DFT results

Crystal	Symmetry	System	Theory	Remark	Result	measured
Cu₃P₄S₃Br₃	Pnma	Br vacancy, Wyckoff 8d, x = 0.2, y = 0.05, z = 0.84, at equilibrium with the competing phases the host would decompose into	r2SCAN with HSE06 band edges	-	energy of defect formation with the Fermi level at the gap centre 1.99 eV	-
Mg₂BeBr₆	C2/c	-	HSE06	-	calculated min. direct gap 5.59 eV; calculated band gap including spin-orbit coupling 5.46 eV	-
YMg₂Pd₄Sn	R3̄m	-	r2SCAN	-	interband ε2 at 0.5 eV 79; interband ε2 at 0.75 eV 41; interband ε2 at 1 eV 31; interband ε2 at 1.25 eV 22; interband ε2 at 1.5 eV 24; interband ε2 at 2 eV 12	-
Ca₂NbPt₄Ge₃	P4̄m2	-	r2SCAN	-	CIELAB lightness L* 74; color coordinate a* 2; b* (CIELAB color) -3; CIELAB chroma C* 4	-
BaGd2S4	Pnma	at 600 K	r2SCAN+rVV10	-	median speed of the phonons responsible for heat conduction along the hardest heat-flow direction 1.5 km s⁻¹; κ-weighted median phonon lifetime for transport along the least conductive direction 10 ps	-
C₂₆H₁₂N₄S₂	P1̄	-	r2SCAN+rVV10	-	principal EFG component Vzz at the S site 18.8 ×10²¹ V/m²; S quadrupolar asymmetry parameter ηQ 0.93; magnitude of the S quadrupole coupling constant 31.5 MHz; highest NQR transition frequency for S 17.9 MHz	-
Pd2In3	P-3m1	-	OFR2	-	D(E) averaged from about 0.4 eV below to about 0.4 eV above EF 0.287 states/eV per atom	-
F-43m InAs(110) on F-43m CuI(110)	-	-	HSE06	not checked against measurements	valence band lineup (InAs measured from CuI) 0.16 eV; conduction band lineup (InAs measured from CuI) -2.10 eV	-
AsIO₅	Cc	-	r2SCAN	-	magnetic moment 0.00 Bohr magnetons per atom	-
Tl₂MnI₂Br₂	C2/m	-	r2SCAN+U+rVV10 shifted to the HSE06 gap	-	refractive index at 589 nm for light polarized at 20° to a 2.29; n at 589 nm along the indicatrix axis 51° from the crystallographic c axis 2.36; refractive index at 589 nm for light polarized along b 2.37	-
zirconium trisulfide	Cmcm	+1.5% uniaxial deformation along [001]	MN12-SX	-	calculated band gap Eg 2.09 eV	unstrained ZrS3 (P21/m): band gap = 2.0 eV (roughly, at an unstated temperature)
Zr₃Si	P4₂/n	-	r2SCAN	-	principal EFG component Vzz at the Si site 0.80 ×10²¹ V/m²; Si quadrupolar asymmetry parameter ηQ 0.74	-
WNi₂Si₃	R3m	-	PET-OMat-S (machine-learned potential)	-	G_Hill 51.51 GPa; isotropic Young's modulus in the Voigt–Reuss–Hill (VRH) scheme 139.8 GPa; single-crystal elastic constant C11 215.9 GPa; single-crystal elastic constant C12 122.9 GPa; single-crystal elastic constant C13 134.5 GPa; single-crystal elastic constant C33 262.0 GPa	-
W₂SiP	P4mm	-	HSE06	-	volume 13.8 Å³ per atom	-
C₇H₁₃CoN₆	P2₁/m	-	r2SCAN+rVV10 shifted to the HSE06 gap	-	long-wavelength limit of the optical refractive index n∞ 1.63; high-frequency dielectric constant ε∞ 2.66; real part of the complex refractive index at 589 nm 1.65; zero-frequency electronic birefringence Δn(0) 0.043; birefringence (λ = 589 nm) 0.047; Abbe number 50	-
HgZnSe₂	Pna2₁	-	r2SCAN+rVV10 with HSE06 band edges	-	p-type pinning energy E_pin(p) − E_VBM -0.33 eV; n-type pinning energy below the conduction band minimum -0.31 eV	-
ScV₂B₆	P6/mmm	-	r2SCAN	-	volume 8.4 Å³ per atom	-
Au₄Li₃	Immm	-	HSEsol	-	calculated band gap Eg 0.00 eV	-
Rb₆ICl₅	C2/m	-	r2SCAN+rVV10	-	4p-projected electron count per Rb site in the occupied bands 6.0; VBM-referenced center of mass of the occupied Rb 4p partial DOS -8.87 eV; 5p-projected electron count per I site in the occupied bands 5.7; VBM-referenced center of mass of the occupied I 5p partial DOS -0.10 eV; 3p-projected electron count per Cl site in the occupied bands 5.8; VBM-referenced center of mass of the occupied Cl 3p partial DOS -0.95 eV	-
ZnZr₂Se₄	Fd3̄m	-	r2SCAN	-	interband ε2 at 3 eV 5.5; interband ε2 at 5 eV 9.3	-
In4Al4As5Sb3	Cm	neutral Sb-on-In antisite (site 3 of 4), 32-atom cell, from the pure elements	PET-OMAD-S (machine-learned potential)	-	ΔEf 1.16 eV	-
CaRu₂SiC	Cmcm	-	r2SCAN	-	volume 15.1 Å³ per atom	-
Ca5Pt4Ag	P4/mmm	-	r2SCAN	-	energy width ΔE of the hyperbolic window 0.00 eV; average interband ε₂ between 800 and 2500 nm 39	-
ScZn2Si	P4/mmm	-	r2SCAN	-	free-carrier plasma frequency 5.98 eV; r.m.s. Fermi speed 9.23 ×10⁵ m/s; bulk resistivity × electron mean free path 13.2 ×10⁻¹⁶ Ω m²; lowest Drude plasma frequency 5.23 eV; largest intraband plasma frequency 6.33 eV; resistivity–mean free path product along the best axis 12.1 ×10⁻¹⁶ Ω m²	-